| Compound | Space group | Case | Theory | Remark | Result | measured |
|---|---|---|---|---|---|---|
| Gd₃BiO₃ | C2/m | absolute temperature 300 K | r2SCAN meta-GGA | - | cubic anharmonic force as a percentage of the harmonic force at classical thermal displacements 17; four-phonon percentage of the total scattering rate of heat-carrying phonons 8; coherence contribution to lattice thermal conductivity in percent 8 | - |
| Zn₃CdO₄ | P-43m | - | HSE06 hybrid DFT | doubtful: it includes the strain energy of another functional's geometry | enthalpy of mixing ΔH_mix from the F-43m end members ZnO and CdO 24.08 meV atom⁻¹ | - |
| CsAgSnBr₆ | P312 | - | r²SCAN+rVV10 | - | EFG tensor eigenvalue V_zz for Cs -5.65 ×10²¹ V/m²; EFG asymmetry (Cs) 0.00; unsigned quadrupole coupling constant (QCC) of Cs 0.468 MHz; highest zero-field quadrupole resonance frequency of the Cs nuclei 0.100 MHz; EFG tensor eigenvalue V_zz for Ag 1.58 ×10²¹ V/m²; EFG asymmetry (Ag) 0.00 | - |
| VSn₂Pt₂Se₁₀ | P-3m1 | - | TASK | - | magnetization M 0.1 μB per atom | - |
| La₅Sn₂OSe | P4/mmm | - | r²SCAN+rVV10 | - | shear modulus 29.5 GPa; E 76.9 GPa; Poisson's ratio σ 0.30; density 6.36 g cm⁻³; bulk modulus of elasticity 64.0 GPa; A_U 0.43 | - |
| Sc₄Pt₂AgGa | R-3m | - | r2SCAN meta-GGA | - | real permittivity ε′ at 633 nm -1.6; imaginary dielectric function ε_2(633 nm) 6.6 | - |
| AuAsS | Pca2₁ | absolute temperature 600 K | r²SCAN+rVV10 | - | median speed of heat-carrying phonons along the lowest-κ direction 1.0 km/s; median relaxation time τ of the heat carriers in the most thermally resistive direction 40 ps | - |
| Ag₆BiCl₁₂ | R-3 | - | r²SCAN+rVV10 | - | spontaneous magnetization 0.018 T; electron spin polarisation at ε_F 0.0 % | - |
| LaMg₈Al₄ | I4/mmm | - | r2SCAN meta-GGA | - | density 2.64 g cm⁻³; signed distance to the hull of all other phases (positive above) 27 meV atom⁻¹; E_coh per atom 2.59 eV/atom; density of states at the Fermi level 0.38 per eV per atom | - |
| CsRbCa₂Bi₂ | P4mm | absolute temperature 300 K | r²SCAN+rVV10 | - | median group velocity of heat-carrying phonons along the direction of highest thermal conductivity 1.2 km/s; median phonon lifetime (heat-carrying modes, κ_max direction) 12 ps | - |
| Ti₂NbN₃ (111) surface | P4/nmm | - | r2SCAN meta-GGA | - | surface formation energy 1.5 J/m² | - |
| Nb₂Ru₃Ge₂ | R3m | CB electrons | r²SCAN + spin-orbit coupling | The undoped crystal's own electrons and holes change the coefficient by 10 μV/K or more up to 10¹⁸ per cm³ at 300 K, up to 10¹⁹ at 600 K and up to 10²⁰ at 900 K, and the second set's often at heavier doping and lower temperature too. Those values hang on the gap, and on giving electrons and holes the same relaxation time. HSE06 gives these bands a gap of 0.69 eV | Seebeck coefficient S at T = 900 K and doping concentration 1e+18 cm⁻³ -78 μV/K; Seebeck coefficient S at T = 900 K and doping concentration 1e+19 cm⁻³ -112 μV/K; Seebeck coefficient S at T = 900 K and doping concentration 1e+20 cm⁻³ -184 μV/K; Seebeck coefficient S at T = 900 K and doping concentration 1e+21 cm⁻³ -67 μV/K | - |
| B₂H₂F₈ | C2/m | - | r²SCAN+rVV10 | - | V/N 12 Å^3/atom | - |
| Ag₂BeSiSe₄ | I-4 | Si vacancy | r²SCAN with HSE06 band edges | - | double donor level (+2/+1) above E_v 0.53 eV; double donor level (+2/+1) below E_c 1.91 eV; donor level (+1/0) above E_v 0.71 eV; donor level (+1/0) below E_c 1.73 eV; acceptor level (0/−1) above E_v 1.14 eV; acceptor level (0/−1) below E_c 1.30 eV | - |
| TaFe₄Ag | F-43m | - | r2SCAN meta-GGA | - | DOS(E_F) 1.17 per eV per atom | - |
| RuSbTe | P21 | - | r²SCAN shifted to the HSE06 gap | - | index of refraction for b-polarized light (589 nm) 5.04; n(589 nm) for E ⊥ bc 5.00; refractive index at 589 nm for light polarized along c 5.36 | - |
| GdAg₂ | I4/mmm | - | B3LYP | - | V/N 23 Å^3/atom | volume 21.84 Å³/atom (diffraction) |
| Sc₂Ru₃Si | P6₃/mmc | - | r2SCAN meta-GGA | - | unsigned quadrupole coupling constant (QCC) of Ru 103 MHz; highest zero-field quadrupole resonance frequency of the Ru nuclei 28.8 MHz; EFG tensor eigenvalue V_zz for Si -3.11 ×10²¹ V/m²; EFG asymmetry (Si) 0.00 | - |
| Ba₂Pd₂Au₁₅ | R-3m | - | r2SCAN meta-GGA | - | unscreened Drude plasma frequency ħω_p 4.59 eV; minimum Drude plasma frequency over polarization directions 4.21 eV; localized surface plasmon resonance quality factor −ε_1/ε_2 at 633 nm 0.42; solar absorptance at zero transmittance 37 %; VLT (10 nm film) 33 %; width of the hyperbolic region 0.00 eV | - |
| CaNi₂TeO₆ | R3 | absolute temperature 300 K | r²SCAN+U | - | cubic anharmonic force as a percentage of the harmonic force at classical thermal displacements 14; four-phonon percentage of the total scattering rate of heat-carrying phonons 3; coherence contribution to lattice thermal conductivity in percent 3 | - |
| HgCdS2 | Pna21 | carriers: electrons | HSE06 with spin-orbit coupling where it matters, over all directions | - | electron effective mass m* 0.13 m₀ | - |
| GeSb₄Se₇ | P-3m1 | Sb vacancy, Wyckoff position 2d (1/3, 2/3, 0.15), most favorable growth conditions for the defect | r²SCAN+rVV10 with HSE06 band edges | - | formation energy in the 0 charge state with the Fermi level at the valence band maximum 0.03 eV; formation energy in the -1 charge state with the Fermi level at the valence band maximum 0.03 eV; formation energy in the -2 charge state with the Fermi level at the valence band maximum 0.03 eV; formation energy in the -3 charge state with the Fermi level at the valence band maximum 0.04 eV | - |
| ScAgCuMg | F-43m | - | DFT (PBEsol) | - | wavenumber of the lowest-lying optical phonon at the Brillouin zone centre (negative if imaginary) 90.34 cm-1 | - |
| In2SeS | R3m | holes | r²SCAN + spin-orbit coupling | The undoped crystal's own electrons and holes change the coefficient by 10 μV/K or more up to 10¹⁸ per cm³ at 300 K, up to 10¹⁹ at 600 K and up to 10²⁰ at 900 K, and the second set's often at heavier doping and lower temperature too. Those values, of which some even have their sign reversed, hang on the gap, and on giving electrons and holes the same relaxation time. r2SCAN usually makes a gap too narrow. HSE06 gives these bands a gap of 0.49 eV | Seebeck coefficient S at T = 900 K and doping concentration 1e+18 cm⁻³ -52 μV/K; Seebeck coefficient S at T = 900 K and doping concentration 1e+19 cm⁻³ 7 μV/K; Seebeck coefficient S at T = 900 K and doping concentration 1e+20 cm⁻³ 196 μV/K; Seebeck coefficient S at T = 900 K and doping concentration 1e+21 cm⁻³ 88 μV/K | - |
| PuHCl4 | P-1 | - | r²SCAN+rVV10 shifted to the HSE06 gap | - | direct-transition absorption onset at α = 1 × 10⁴ cm⁻¹ 3.48 eV; calculated onset energy in excess of the band gap E_g 0.08 eV; direct-transition absorption onset at α = 10 × 10⁴ cm⁻¹ 5.90 eV; direct optical absorption coefficient α at λ = 589 nm 0.00 per μm; η_max of an ideal 0.5 μm thick solar cell (direct transitions only) 1.3 % | - |
| KNaNpBr₆ | P-31c | - | r²SCAN+rVV10 shifted to the HSE06 gap | - | direct-transition absorption onset at α = 1 × 10⁴ cm⁻¹ 3.18 eV; calculated onset energy in excess of the band gap E_g 0.11 eV; direct-transition absorption onset at α = 10 × 10⁴ cm⁻¹ 3.82 eV; direct optical absorption coefficient α at λ = 589 nm 0.00 per μm; η_max of an ideal 0.5 μm thick solar cell (direct transitions only) 1.4 % | - |
| CdP₂O₆ | Pbca | - | r2SCAN meta-GGA | - | splitting of the top two valence bands 0.00 eV | - |
| tetragonal YSi₂(001)/cubic MgAl₂O₄(100) interface | - | - | r²SCAN+rVV10 | - | closest atomic contact across the interface 2.18 angstrom | - |
| UReB4 | Cmmm | - | r2SCAN meta-GGA | - | N(E) within ~0.4 eV of E_F 0.633 states/eV per atom | - |
| K₂ZnSb(SH)S₃ | P-1 | Sb vacancy, chemical potential limit: equilibrium with host decomposition phases | r²SCAN with HSE06 band edges | further charges may be stable | formation energy in the -3 charge state with the Fermi level at the valence band maximum 8.02 eV | - |
| RhO2 | P42/mnm | - | r2SCAN meta-GGA | - | real permittivity ε′ at 633 nm 5.5; imaginary dielectric function ε_2(633 nm) 3.4 | - |
| scheelite-type CaZnF₄ | - | - | r2SCAN meta-GGA | - | % change in a per 1% change in cell volume 0.30; Δc/c_0 in percent at a ΔV/V_0 of 1% 0.40 | - |